## InGa3Te4 (space group P63mc)
HSE results
calculated minimum direct band gap: 1.19 eV
calculated band gap with SOC: 0.80 eV
calculated minimum direct band gap with spin-orbit coupling: 1.08 eV

## K2Na4Be2O5 (space group P42/mnm), O vacancy, Wyckoff position 2a (0, 0, 0)
r²SCAN with HSE06 band edges results
remark: further charges may be stable
transition level ε(+1/+2) measured from the VBM: 2.07 eV
transition level ε(+1/+2) measured down from the CBM: 2.08 eV
transition level ε(0/+1) measured from the VBM: 3.14 eV
transition level ε(0/+1) measured down from the CBM: 1.01 eV

## ScNi2/ZnO(000-1) interface
r²SCAN results
energy per unit interface area: -2.75 J/m²

## Hf2Zr2N3 (space group C2/m)
r²SCAN results
colour parameter L*: 82
color coordinate a*: -2
CIE b*: 6
CIELAB chroma C*: 6

## Zr2PbGeS6Se2 (space group Cm)
LDA results
ΔH_f: -1.07 eV per atom

## GeSiCSn (space group P3m1)
HISS results
remark: without LO-TO splitting
highest Γ-point phonon frequency: 740 cm-1

## amorphous Mg39Al37Hf24 oxide
r²SCAN+rVV10 results
remark: a learned potential made the glass
harmonic specific heat at 500 K: 0.618 kJ/(kg K)
harmonic specific heat at 600 K: 0.644 kJ/(kg K)

## Ca2NiZn2 (space group C2/m)
r²SCAN results
d_NN(Ni–Zn): 2.43 Å
d_NN(Ca–Zn): 2.98 Å
d_NN(Ca–Ni): 3.02 Å

## C6H8N2O3 (space group P-1)
r²SCAN+rVV10 results
hole mass 15° off the bc-plane normal: 1.6 m0
hole effective mass m_h* at 16° from [010]: 7.3 m0
hole eff. mass (8° from ab-plane normal): 29 m0

## double perovskite Ca2AlNbO6
r²SCAN results
mean force-constant self-term for Ca: 120 N/m
mean force-constant self-term for Al: 284 N/m
mean force-constant self-term for Nb: 523 N/m
mean force-constant self-term for O: 216 N/m

## Cs2Pd2UTe4 (space group C2/m)
HSE results
calculated band gap E_g: 0.00 eV

## RuRh3, thin (100)-oriented layer, approximately 8 Å thick
AM05 results
vacuum work function: 4.92 eV

## TaV4Ga3 (space group Immm)
r²SCAN results
largest local spin moment inside an integration sphere: 0.60 Bohr magnetons

## BaB12H12 (space group P31c), neutral B vacancy, site 6c at 0.21 0.7 0.26, B-rich
r²SCAN results
ΔE_f without atomic relaxation: 7.11 eV
total moment difference (final − initial): 1 Bohr magnetons

## Bi2MnS4 (001) surface (space group C2/m), terminated by S over Bi, from the bulk band edges
r²SCAN results
CBM depth below vacuum: 3.52 eV

## La2MnN4 (space group Pnma), double counting: fixed, bands: r2scan, kelvin: 600
r²SCAN+DMFT at 600 K with a fixed double counting results
DMFT magnetic-ion character of the band-edge states (lesser of the two edge values, 0 if there is no gap or a broad band defines it): 0.00 %

## HfRhGe (space group Pnma)
r²SCAN results
imaginary part of the dielectric constant due to interband transitions at 0.5 eV: 21
imaginary part of the dielectric constant due to interband transitions at 0.75 eV: 16
imaginary part of the dielectric constant due to interband transitions at 1 eV: 21
imaginary part of the dielectric constant due to interband transitions at 1.25 eV: 29
imaginary part of the dielectric constant due to interband transitions at 1.5 eV: 26
imaginary part of the dielectric constant due to interband transitions at 2 eV: 22

## YF3 (space group P-3c1)
r²SCAN+rVV10 results
volume: 11.3 Å3/atom
measured: YF3 (Pnma): volume = 11.95 Å³/atom (diffraction)

## orthorhombic LaYO3 (space group Pnma), substitutional Zr on the Y site
r²SCAN with HSE06 band edges results
remark: further charges may be stable
E_ZPL (hole capture, initial charge 0): 5.26 eV
lattice relaxation energy for hole capture by the 0 charge state: 0.95 eV
average phonon energy for hole capture in charge state 0: 65 meV
lower limit of the Huang-Rhys parameter for hole capture at q = 0: 14.7
crossing-point barrier for nonradiative multiphonon hole capture by the center in charge state 0: 4.91 eV
peak photon energy emitted if hole capture by the 0 charge state is radiative: 4.31 eV

## BiCuO3 (space group Pnma), neutral O vacancy, Wyckoff position 8d at (0.17, 0.5, 0.82), in the O-rich limit
r²SCAN results
ΔE_f without atomic relaxation: 2.29 eV
total moment difference (final − initial): 0.0 Bohr magnetons

## CoGe2 (101) surface (space group I4/mcm), 9.4 Å thick
HSEsol results
remark: doubtful: it includes the strain energy of another functional's geometry
surface energy per unit area: 1.25 J/m²

## Cu2Si2AsP3 (space group C2)
r²SCAN results
bulk modulus: 95 GPa

## CaH2P4O12 (space group P21/c)
r²SCAN results
ΔH_f: -2.29 eV per atom

## CaMgIn6 (space group P4/mmm)
r²SCAN results
ΔH_f: -0.23 eV per atom

## Fe6O7F5 (space group C2), temp. 300 K
r²SCAN+U results
median group velocity of heat-carrying phonons along the direction of lowest thermal conductivity: 2.0 km/s
median lifetime of heat-carrying phonons along the direction of lowest thermal conductivity: 5.1 ps

## Mg6NbO8 (space group Cmmm)
r²SCAN with independent particles and G0W0's gap, at long wavelengths results
long-wavelength birefringence in the independent-particle approximation: 0.225
static refractive index in the independent-particle approximation: 1.84

## Zr4FeZn3 (space group P4/mmm)
r²SCAN results
ρλ figure of merit along the worst transport axis: 85.0 ×10⁻¹⁶ Ω m²

## AgPtF6 (space group P-1), temp. 300 K
r²SCAN results
median group velocity of heat-carrying phonons along the direction of highest thermal conductivity: 1.6 km/s
median phonon lifetime (heat-carrying modes, κ_max direction): 3.4 ps

## IrPtAg (space group P4/nmm)
r²SCAN results
EFG asymmetry parameter η at the Ag site: 0.00

## CO2-I, under 2 GPa pressure
HSE06+D3 results
calculated band gap E_g: 8.78 eV

## AlMo4S8 (space group R3m)
r²SCAN results
calculated band gap E_g: 0.32 eV

## GdOH (space group R-3m), -1.5% biaxial strain in the (0001) plane
r²SCAN results
m_e*: 0.71 m0